Compound	Symmetry	Case	expt.	Functional	Remark	Result
cubic SnMnCo$_2$	#225	at 600 K	-	DFT-r2SCAN	metallic, and in good metals electrons carry most of the heat; by PBEsol, their part is 90 W/(m K) at 300 K; the lattice part leaves out scattering by electrons, so may be too high	lattice heat conductivity 8.9 W/mK; lattice contribution to thermal conductivity in the isotopically pure limit 9.0 W/mK; lattice thermal conductivity including grain-boundary scattering (100 nm grains) 7.3 W/mK; lattice thermal diffusivity α$_L$ 2.9 mm²/s; C$_V$/V 3.08 MJ/(m³ K); anharmonic linewidth/frequency (heat-capacity-weighted, %) 1.1
tetragonal Bi$_2$Sr$_3$BaO	#107	at 300 K	-	r²SCAN+rVV10	-	lattice heat conductivity 2.6 W/mK; lattice contribution to thermal conductivity in the isotopically pure limit 2.6 W/mK; lattice thermal conductivity including grain-boundary scattering (100 nm grains) 1.8 W/mK; lattice thermal diffusivity α$_L$ 2.1 mm²/s; C$_V$/V 1.22 MJ/(m³ K); anharmonic linewidth/frequency (heat-capacity-weighted, %) 2.5
Tb3FeAlS7	P63	at 300 K	-	DFT-r2SCAN	-	lattice heat conductivity 0.70 W/mK; lattice contribution to thermal conductivity in the isotopically pure limit 0.70 W/mK; lattice thermal conductivity including grain-boundary scattering (100 nm grains) 0.61 W/mK; lattice thermal diffusivity α$_L$ 0.38 mm²/s; C$_V$/V 1.83 MJ/(m³ K); anharmonic linewidth/frequency (heat-capacity-weighted, %) 7.2
cubic In$_5$AgO$_8$	#216	at 600 K	-	DFT-r2SCAN	-	lattice heat conductivity 1.3 W/mK; lattice contribution to thermal conductivity in the isotopically pure limit 1.3 W/mK; lattice thermal conductivity including grain-boundary scattering (100 nm grains) 1.2 W/mK; lattice thermal diffusivity α$_L$ 0.45 mm²/s; C$_V$/V 2.83 MJ/(m³ K); anharmonic linewidth/frequency (heat-capacity-weighted, %) 5.9
triclinic La$_3$BO$_3$S$_3$	#2	at 300 K	-	DFT-r2SCAN	-	κ$_{ph}$ ∥ a 3.2 W/mK; lattice thermal conductivity along [010] 2.4 W/mK; LTC along the c-axis 2.7 W/mK
Zn3InAlO6	R3m	at 600 K	-	DFT-r2SCAN	-	lattice heat conductivity 11 W/mK; lattice contribution to thermal conductivity in the isotopically pure limit 11 W/mK; lattice thermal conductivity including grain-boundary scattering (100 nm grains) 7.0 W/mK; lattice thermal diffusivity α$_L$ 3.3 mm²/s; C$_V$/V 3.36 MJ/(m³ K); anharmonic linewidth/frequency (heat-capacity-weighted, %) 2.4
orthorhombic Fe$_2$RbSe$_3$	#63	at 600 K	-	r²SCAN+rVV10	-	lattice heat conductivity 0.56 W/mK; lattice contribution to thermal conductivity in the isotopically pure limit 0.57 W/mK; lattice thermal conductivity including grain-boundary scattering (100 nm grains) 0.53 W/mK; lattice thermal diffusivity α$_L$ 0.36 mm²/s; C$_V$/V 1.58 MJ/(m³ K); anharmonic linewidth/frequency (heat-capacity-weighted, %) 6.0
trigonal AgSbTeO$_6$	#163	at 600 K	-	DFT-r2SCAN	-	lattice heat conductivity 2.0 W/mK; lattice contribution to thermal conductivity in the isotopically pure limit 2.0 W/mK; lattice thermal conductivity including grain-boundary scattering (100 nm grains) 1.9 W/mK; lattice thermal diffusivity α$_L$ 0.73 mm²/s; C$_V$/V 2.76 MJ/(m³ K); anharmonic linewidth/frequency (heat-capacity-weighted, %) 3.7
orthorhombic PtGeSe	#29	at 600 K	-	DFT-r2SCAN	-	κ$_{ph}$ ∥ a 7.6 W/mK; lattice thermal conductivity along [010] 6.0 W/mK; LTC along the c-axis 8.3 W/mK
Gd3GaO6	Cmc21	at 300 K	thermal conductivity 3.2 W/(m K) (polycrystal, 98% dense, 295 K, laser flash)	DFT-r2SCAN	-	lattice heat conductivity 5.0 W/mK; lattice contribution to thermal conductivity in the isotopically pure limit 5.1 W/mK; lattice thermal conductivity including grain-boundary scattering (100 nm grains) 3.1 W/mK; lattice thermal diffusivity α$_L$ 2.1 mm²/s; C$_V$/V 2.41 MJ/(m³ K); anharmonic linewidth/frequency (heat-capacity-weighted, %) 2.0
O1-CoO2	P-3m1	at 300 K	-	r²SCAN+U+rVV10	-	κ$_{ph}$ ∥ a 230 W/mK; lattice thermal conductivity along [010] 230 W/mK; LTC along the c-axis 5.7 W/mK
orthorhombic MnSr$_2$As$_2$	#72	at 300 K	-	r²SCAN+rVV10	-	κ$_{ph}$ ∥ a 2.5 W/mK; lattice thermal conductivity along [010] 2.2 W/mK; LTC along the c-axis 3.7 W/mK
tetragonal Ta$_5$Ge$_3$	#140	at 600 K	-	DFT-r2SCAN	metallic, and in good metals electrons carry most of the heat; by r2SCAN, their part is 22 W/(m K) at 300 K; the lattice part leaves out scattering by electrons, so may be too high	κ$_{ph}$ ∥ a 3.6 W/mK; lattice thermal conductivity along [010] 3.6 W/mK; LTC along the c-axis 3.4 W/mK
PtSnS	Pca21	at 600 K	-	DFT-r2SCAN	-	lattice heat conductivity 6.1 W/mK; lattice contribution to thermal conductivity in the isotopically pure limit 6.2 W/mK; lattice thermal conductivity including grain-boundary scattering (100 nm grains) 3.9 W/mK; lattice thermal diffusivity α$_L$ 2.9 mm²/s; C$_V$/V 2.08 MJ/(m³ K); anharmonic linewidth/frequency (heat-capacity-weighted, %) 0.83
SnGeTe3	P-31m	at 300 K	-	r²SCAN+rVV10	metallic, and in good metals electrons carry most of the heat; the lattice part leaves out scattering by electrons, so may be too high	lattice heat conductivity 1.8 W/mK; lattice contribution to thermal conductivity in the isotopically pure limit 1.8 W/mK; lattice thermal conductivity including grain-boundary scattering (100 nm grains) 1.3 W/mK; lattice thermal diffusivity α$_L$ 1.4 mm²/s; C$_V$/V 1.26 MJ/(m³ K); anharmonic linewidth/frequency (heat-capacity-weighted, %) 1.7
monoclinic InBr$_3$	#12	at 300 K	-	r²SCAN+rVV10	-	lattice heat conductivity 1.5 W/mK; lattice contribution to thermal conductivity in the isotopically pure limit 1.5 W/mK; lattice thermal conductivity including grain-boundary scattering (100 nm grains) 1.2 W/mK; lattice thermal diffusivity α$_L$ 1.1 mm²/s; C$_V$/V 1.30 MJ/(m³ K); anharmonic linewidth/frequency (heat-capacity-weighted, %) 2.9